Simulation summary

hexagonal Sc3Ru3Ge2As (P-62m, hexagonal)
functional: r2SCAN
volume: 16 Å^3/atom

trigonal Rb3Li2AuF9 (P-3m1, trigonal)
functional: r2SCAN
volume: 15 Å^3/atom

PbSn2Po3 (Immm)
functional: r2SCAN+rVV10
volume: 35 Å^3/atom

TiAl2 (I41/amd), -0.75% biaxial strain in the (001) plane
functional: PET-OMAD-S (machine-learned potential)
volume: 15 Å^3/atom
experiment: unstrained TiAl2 (Cmmm): volume = 16.09 Å³/atom (diffraction)